{"formula": "orthorhombic Ti3TaSi3Ge", "sg": "Pmm2", "case": "-2.4% biaxial strain in the (001) plane", "xc": "DFT-PBEsol", "calculated band gap [eV]": 0.00}
{"formula": "monoclinic Pd2MnLiO6", "sg": "C2/m", "xc": "r²SCAN+U", "density [g/cm³]": 5.42, "states at Fermi level [per eV per atom]": 0.29}
{"formula": "tetragonal AgMn2LiAs2", "sg": "P4222", "xc": "DFT (r2SCAN)", "formation energy [eV/atom]": -0.44}
{"formula": "hexagonal MnK6Te4", "sg": "P63mc", "xc": "r²SCAN+rVV10", "volume [Å³/atom]": 38.8, "measured": "volume = 39.30 Å³/atom (diffraction)"}
{"formula": "γ-titanium aluminide", "case": "at 4 GPa", "xc": "DFT (r2SCAN)", "volume [Å³/atom]": 15.6}
{"formula": "monoclinic ZrBrCl", "sg": "P21/m", "xc": "hybrid DFT (HSE06)", "calculated least direct gap [eV]": 0.86}
{"formula": "monoclinic nitryl chloride (NO2Cl)", "sg": "P21", "xc": "hybrid DFT (HSE06)", "calculated band gap [eV]": 4.75}
{"formula": "tetragonal SnV5B2", "sg": "I4/mcm", "xc": "DFT (r2SCAN)", "volume [Å³/atom]": 12.4}
{"formula": "half-Heusler hafnium nickel tin", "xc": "revPBE", "calculated band gap [eV]": 0.42, "measured": "band gap = 0.22 eV (half-Heusler, approximate, undoped)"}
{"formula": "TaNbS6", "sg": "Pm", "xc": "DFT (r2SCAN)", "formation energy [eV/atom]": -0.89}
{"formula": "cubic PtGdSb", "sg": "F-43m", "xc": "r²SCAN+rVV10", "formation energy [eV/atom]": -1.29}
{"formula": "Ga2AlNAs2", "sg": "I-4m2", "xc": "DFT-PBEsol", "formation energy [eV/atom]": -0.20}
{"formula": "hexagonal zinc telluride", "sg": "P63mc", "case": "+1.6% uniaxial strain along [0001]", "xc": "DFT-PBEsol", "lowest optical phonon at the zone centre (negative if imaginary) [cm⁻¹]": 41.21, "mean lattice thermal conductivity at 300 K [W/(m K)]": 17.34, "lattice thermal conductivity across the c axis at 300 K [W/(m K)]": 17.49, "lattice thermal conductivity along the c axis at 300 K [W/(m K)]": 17.05, "mean lattice thermal conductivity at 300 K with a single isotope of each element [W/(m K)]": 17.98, "measured": "unstrained ZnTe (F-43m): thermal conductivity = 18 W/(m K) (300 K), thermal conductivity = 0.18 W/(cm K) (300 K, lattice part); unstrained ZnTe (cubic, F-43m): thermal conductivity = 0.18 W/(cm K) (300 K)"}
{"formula": "tetragonal Cs3NbO6", "sg": "P-42m", "xc": "DFT (r2SCAN)", "formation energy [eV/atom]": -1.85}
{"formula": "trigonal CrTlSe2", "sg": "P-3m1", "xc": "hybrid DFT (HSE06)", "calculated band gap [eV]": 0.09}
{"formula": "tetragonal ZnCdS2", "sg": "P-4m2", "case": "+2.4% biaxial strain in the (001) plane", "xc": "SCAN", "energy relative to the unstrained cell [meV/atom]": 5.101, "mean in-plane stress, positive in tension [GPa]": 1.547}